DFT results

compound	symmetry	system	functional	remark	result	measured
AsBi$_2$S$_2$	C2/m, #12	conduction electrons	HSE06 + spin-orbit coupling	-	thermopower S with 1e+18 carriers/cm³ at 600 K -28 μV/K; thermopower S with 1e+19 carriers/cm³ at 600 K -149 μV/K; thermopower S with 1e+20 carriers/cm³ at 600 K -146 μV/K; thermopower S with 1e+21 carriers/cm³ at 600 K -52 μV/K	-
C$_2$Sc$_3$	P-3m1, #164	-	r2SCAN+D4	-	mean atomic volume 16 Å3/atom	-
Cr5Co7Ga4	P-43m	-	r2SCAN	-	net magnetization 0.6 μB per atom	-
LaScTe$_3$	Pnma, #62	-	r2SCAN+rVV10	-	high-frequency edge of the phonon DOS 244 cm^-1; highest LO phonon frequency at Γ 244 cm^-1; ⟨ω$_{ph}$⟩ 114 cm^-1; Debye characteristic temperature from the first moment of the phonon spectrum 219 K; largest phonon band gap 21 cm^-1; ZPVE 21.3 meV atom⁻¹	-
C26H39Cl2DyN2O4	C2	-	HSE06	4f levels left out	theoretical smallest direct gap 4.02 eV	-
CaLaGa3S7	P21	-	r2SCAN	-	second-order elastic constant C$_{46}$ 3.2 GPa	-
AlCoCuTa (110) surface	F-43m, #216	film 6.3 angstroms in thickness	r2SCAN	-	surface energy per unit area 2.3 J m-2	-
In$_2$S$_2$Te	I4$_1$md, #109	carriers: electrons	a thermal average over PBEsol's bands (fitted to HSE06's, with spin-orbit coupling)	-	m*$_{cond}$ (electrons, HSE06 bands) 0.281 m_e	-
Ag2CdSnSTe3	Cm	-1% uniaxial strain along [010]	r2SCAN	-	lowest zone-center optical phonon frequency (negative if imaginary) 27.99 cm^-1	-
HfPRh$_5$	P4/mmm, #123	-	r2SCAN	-	second-order elastic constant C$_{11}$ 360 GPa; second-order elastic constant C$_{12}$ 197 GPa; second-order elastic constant C$_{13}$ 168 GPa; second-order elastic constant C$_{33}$ 380 GPa; second-order elastic constant C$_{44}$ 100 GPa; second-order elastic constant C$_{66}$ 174 GPa	-
Tm(SeO₃)Cl	Pnma	-	r2SCAN	-	strongest IR peak position 657 cm^-1; highest infrared intensity among the vibrational modes 990 km/mol; total infrared absorption intensity 3437 km/mol; highest infrared-active longitudinal optical mode frequency 913 cm^-1	-
Al$_3$K$_2$La$_4$O$_{18}$Ta$_2$W	P-3, #147	-	HSE06	-	largest atom-resolved magnetic moment 1.19 μB; saturation magnetization 0.00 T; energy advantage of parallel spin alignment over the best alternative arrangement -91 meV per magnetic atom	-
Ti2Ge	P-62m	-	LAK	-	DOS near E$_F$ (about ±0.2 eV) 0.534 states/eV per atom	-
AlBr$_6$KMg	P-31c, #163	-	r2SCAN+rVV10	-	effective mass of electrons 0.55 m_e	-
Fe$_2$NbNi	P4/mmm, #123	-	r2SCAN	-	CIE 1976 lightness 83; CIE 1976 a* coordinate -1; CIELAB b* (+ yellow, − blue) 2; CIELAB chroma 2	-
B$_2$BaIr$_3$	P6/mmm, #191	-	SG4	-	DOS near E$_F$ (about ±0.2 eV) 0.200 states/eV per atom	-
K$_3$O$_7$PuSi$_2$	Cmcm, #63	-	r2SCAN+U	-	net magnetization 0.4 μB per atom	-
C$_3$O$_2$Zr$_6$	C2/m, #12	-	phonons alone in r2SCAN, at 300 K	-	electron λ$_{mfp}$ (300 K, r2SCAN) 7.4 nm	-
HfS$_4$Te	P2/m, #10	-	r2SCAN+rVV10	-	d$_{NN}$(Hf–S) 2.55 Å; d$_{NN}$(Te–S) 2.64 Å	-
Im-3m Li(110) on Cmcm CaAg(010), fit 4	-	-	r2SCAN+rVV10	-	work of separation W$_{sep}$ 0.884 J m-2; shortest interfacial contact distance 2.86 Å; work function of Li minus that of CaAg 0.469 eV	-
Ag2HgGeSeS3	Cm	holes	HSE06 + spin-orbit coupling	-	thermopower S with 1e+18 carriers/cm³ at 900 K 690 μV/K; thermopower S with 1e+19 carriers/cm³ at 900 K 554 μV/K; thermopower S with 1e+20 carriers/cm³ at 900 K 358 μV/K; thermopower S with 1e+21 carriers/cm³ at 900 K 170 μV/K	-
As₂OSeS	P1	-	PET-MAD-S 1.6+D3(BJ) (machine-learned potential)	-	lowest zone-center optical phonon frequency (negative if imaginary) 41.63 cm^-1	-
B2 CuPd	Pm-3m, #221	-	HSE06	doubtful: it includes the strain energy of another functional's geometry	formation energy -0.2 eV per atom	formation enthalpy -25.3 kJ/mol
MgSe$_8$Zn$_7$	F-43m, #216	H at an interstitial site	HSE06	-	(+/-) charge transition level above the VBM 1.71 eV; (+/-) charge transition level below the CBM 0.78 eV	-